First-principles data

Compound; Space group; Case; lab value; Method; Result
CuAgSe; P2₁2₁2₁; -; CuAgSe (eucairite (orthorhombic)): density 7.887 g/cm³ (298 K, X-ray diffraction); r²SCAN+rVV10; "density 7.45 g/cm3; energy above the convex hull of competing phases 35 meV per atom; cohesive energy 3.44 eV per atom"
Ga₃FeO₆; Cm; -; Ga1.5Fe0.5O3 (alloy, C2/m): smallest direct gap 3.68 eV (film, doped, optical transmission); HSE; computed E_g (direct) 3.73 eV
InNa₃Cs₂Te₄; C222; -; -; GGA-PBE; E_f -0.9 eV per atom
BiCa₃N; P6₃/mmc; treated as non-magnetic; BiCa3N (Pm-3m): volume 23.36 Å³/atom (diffraction); GGA-PBE; volume per atom 25 Å^3/atom